## monoclinic CaLaAgFeO6 (Pc)
r2SCAN+U results
hole mass along the b-axis: 5.4 mₑ
m_h at 19° to the (001) plane normal: 6.2 mₑ
hole effective mass at 19° from the a axis: 12 mₑ

## monoclinic rubidium yttrium platinum oxide Rb2Y2PtO6 (C2/m)
r2SCAN meta-GGA results
cohesive energy including spin-orbit coupling: 5.24 eV atom⁻¹

## tetragonal vanadium selenide V5Se2 (I4/mmm)
r2SCAN+rVV10 results
site magnetic moment (max.): 1.05 μ_B
magnetisation μ_0M: 0.02 T
magnitude of the spin polarization at the Fermi level: 10 %
min(E_non-FM) − E_FM: -6 meV per magnetic atom

## orthorhombic intermetallic CeNiSn (Pnma)
r2SCAN meta-GGA results
bulk modulus K: 72 GPa

## trigonal RbLiSeF6 (P312)
r2SCAN meta-GGA results
size of the Li NMR quadrupolar coupling C_Q: 0.011 MHz
Li NQR frequency ν_NQR (highest line): 0.005 MHz
principal EFG component V_zz at the Se site: 0.093 ×10²¹ V/m²
quadrupole asymmetry parameter for selenium: 0.00
principal EFG component V_zz at the F site: 12.6 ×10²¹ V/m²
quadrupole asymmetry parameter for fluorine: 0.07

## tetragonal hafnium titanate (I-4m2), electrons
HSE06 + SOC results
Seebeck coefficient (1e+18 cm⁻³ doping, 900 K): -677 μV K⁻¹
Seebeck coefficient (1e+19 cm⁻³ doping, 900 K): -479 μV K⁻¹
Seebeck coefficient (1e+20 cm⁻³ doping, 900 K): -282 μV K⁻¹
Seebeck coefficient (1e+21 cm⁻³ doping, 900 K): -96 μV K⁻¹

## film of L12 ScRh3(100) on cubic SrTe(100)
r2SCAN+rVV10 with HSE06 band edges results
remark: this method failed a lab check: a barrier's change between two metals on one substrate
n-type Schottky barrier height: 0.710 eV
p-type Schottky barrier height: 1.49 eV

## Rb4ThMo4O16 (C2/c)
r2SCAN meta-GGA results
average QTAIM charge of Rb: 0.89 e
average QTAIM charge of Th: 2.92 e
average QTAIM charge of Mo: 2.71 e
average QTAIM charge of O: -1.08 e

## film of fluorite-type NiSi2(111) on monoclinic HfO2(10-1)
r2SCAN+rVV10 with HSE06 band edges results
remark: this method failed a lab check: a barrier's change between two metals on one substrate
n-type Schottky barrier height: 1.98 eV
p-type Schottky barrier height: 3.68 eV

## tetragonal intermetallic Zr5Ru4In (P4/mmm), -1.2% uniaxial strain along [100]
HSE06 hybrid DFT results
strain energy E_s: 2.605 meV/atom
tension-positive uniaxial stress: -3.489 GPa

## tetragonal intermetallic Fe2Co4AlGa (P4/mmm), 1 + 1 superlattice
PBEsol+DMFT results
largest long-lived d-shell local moment in the paramagnetic state: 2.592 μ_B
instantaneous d-shell moment (maximum over sites): 2.795 μ_B

## monoclinic potassium indium ruthenium oxide K2In2RuO6 (C2/m)
HSE06 hybrid DFT results
calculated minimum direct energy gap: 1.93 eV

## 4H SiC(10-10)/hexagonal AlN(10-10) junction, lattice match 2
r2SCAN+rVV10 results
work of separation per unit area: 2.73 J m-2
shortest interatomic distance across the interface: 1.79 Å
interface dipole: 0.250 eV

## tetragonal cesium rhodium chloride Cs3RhCl7 (P4/mbm)
r2SCAN+rVV10 results
minimum rhodium–chlorine bond distance d_min: 2.31 Å
minimum cesium–chlorine bond distance d_min: 3.41 Å

## trigonal intermetallic Ca3In2Ga4 (P3m1)
r2SCAN meta-GGA results
bulk modulus K: 51 GPa

## tetragonal GeSeS (P42mc)
HSE06 hybrid DFT results
calculated band gap: 1.03 eV

## orthorhombic BCTSe (Ama2)
r2SCAN meta-GGA results
percentage of the positive CTE contribution offset by negative-Grüneisen modes at 300 K (r2SCAN): 0.00 %
mean linear thermal expansion coefficient at 300 K within the full quasi-harmonic approximation (r2SCAN): 16.6 10⁻⁶/K
r2SCAN linear thermal expansion coefficient (LTEC) along the direction of maximum expansion at 300 K: 18.0 10⁻⁶/K
lowest linear thermal expansion coefficient in any direction at 300 K (r2SCAN): 10.1 10⁻⁶/K
lowest axial thermal expansion coefficient α_min at 300 K from r²SCAN: 10.1 10⁻⁶/K

## monoclinic Zn5S3Te2 (C2)
DD-r2SCANH+SOC results
calculated band gap: 2.84 eV

## monoclinic RbBiSiS4 (P21/c)
r2SCAN+rVV10 results
remark: without LO-TO splitting
maximum zone-center phonon frequency (no LO-TO splitting): 554 cm^-1

## trigonal nickel gold telluride Ni2AuTe3 (P-3m1)
r2SCAN meta-GGA results
ρλ along the worst axis: 32.4 ×10⁻¹⁶ Ω m²

## orthorhombic sodium thallium calcium oxide NaTlCa2O4 (Imma)
r2SCAN meta-GGA results
volume: 13.5 Å^3/atom

## tetragonal barium palladium tin arsenide Ba2Pd4SnAs3 (P-4m2)
r2SCAN meta-GGA results
number of electrons in occupied 5p states per Sn atom: 2.7
centroid of the occupied Sn 5p PDOS (E_F = 0): -2.95 eV
number of electrons in occupied 4s states per As atom: 1.7
centroid of the occupied As 4s PDOS (E_F = 0): -11.06 eV
number of electrons in occupied 4p states per As atom: 3.9
centroid of the occupied As 4p PDOS (E_F = 0): -3.22 eV

## rhombohedral scandium indium chromium sulfide ScIn2CrS6 (R3)
r2SCAN meta-GGA results
net magnetic moment μ: 0.00 Bohr magnetons per atom

## Mg3Pb4S7 (R-3m), +2.25% uniaxial strain along [0001], other dimensions held
DFT (PBEsol) results
frequency of the lowest Γ-point optical mode (negative values denote imaginary frequencies): 30.02 cm^-1

## monoclinic bismuth magnesium vanadium oxide BiMgVO5 (P21/c), holes
HSE06 + SOC results
Seebeck coefficient (1e+18 cm⁻³ doping, 600 K): 804 μV K⁻¹
Seebeck coefficient (1e+19 cm⁻³ doping, 600 K): 605 μV K⁻¹
Seebeck coefficient (1e+20 cm⁻³ doping, 600 K): 407 μV K⁻¹
Seebeck coefficient (1e+21 cm⁻³ doping, 600 K): 206 μV K⁻¹

## olivine lithium iron arsenate (Pnma)
r2SCAN+U results
bulk modulus K: 90 GPa

## monoclinic K3Cr2P3S12 (P21/c), on the r2SCAN+rVV10 structure
r2SCANh results
calculated band gap: 2.97 eV

## monoclinic lithium manganese ruthenium oxide Li2MnRuO6 (C2), 99Ru Mössbauer spectrum
r2SCAN meta-GGA results
Ru Mössbauer isomer shift with respect to ruthenium metal: 0.28 mm/s
nuclear quadrupole coupling constant of ruthenium: -0.84 mm/s
principal EFG component V_zz at the Ru site: -10.8 ×10²¹ V/m²
quadrupole asymmetry parameter for ruthenium: 0.07

## rhombohedral zinc scandium gallium oxide ZnScGaO4 (R3m)
HSE06 hybrid DFT results
calculated minimum direct energy gap: 4.21 eV
calculated fundamental gap including spin–orbit effects: 4.19 eV

## omega-titanium
DFT-LDA results
frequency of the lowest Γ-point optical mode (negative values denote imaginary frequencies): 131.7 cm^-1

## beta-lithium orthotantalate, Pt_Li defect (site 3 of 3), 1 in 12
r2SCAN meta-GGA results
calculated largest eigenvalue gap in the neighborhood of the Fermi level: 0.875 eV
calculated energy separation between the highest filled and lowest empty states: 0.875 eV
observed: undoped Li3TaO4 (C2/c): smallest direct gap = 4.85 eV (diffuse reflectance)

## cubic zinc beryllium telluride Zn3BeTe4 (P-43m)
Boltzmann equation in r2SCAN results
lattice thermal conductivity anisotropy ratio κ_max/κ_min at 300 K (BTE, r2SCAN): 1.00
minimum principal component of κ_ph(300 K) from the BTE at the r²SCAN level: 15.30 W/m·K
average frequency-normalised phonon broadening at 300 K at the r2SCAN level: 0.7 %
Tr(κ_L)/3 at 300 K from DFT (r2SCAN) and the Boltzmann transport equation: 15.30 W/m·K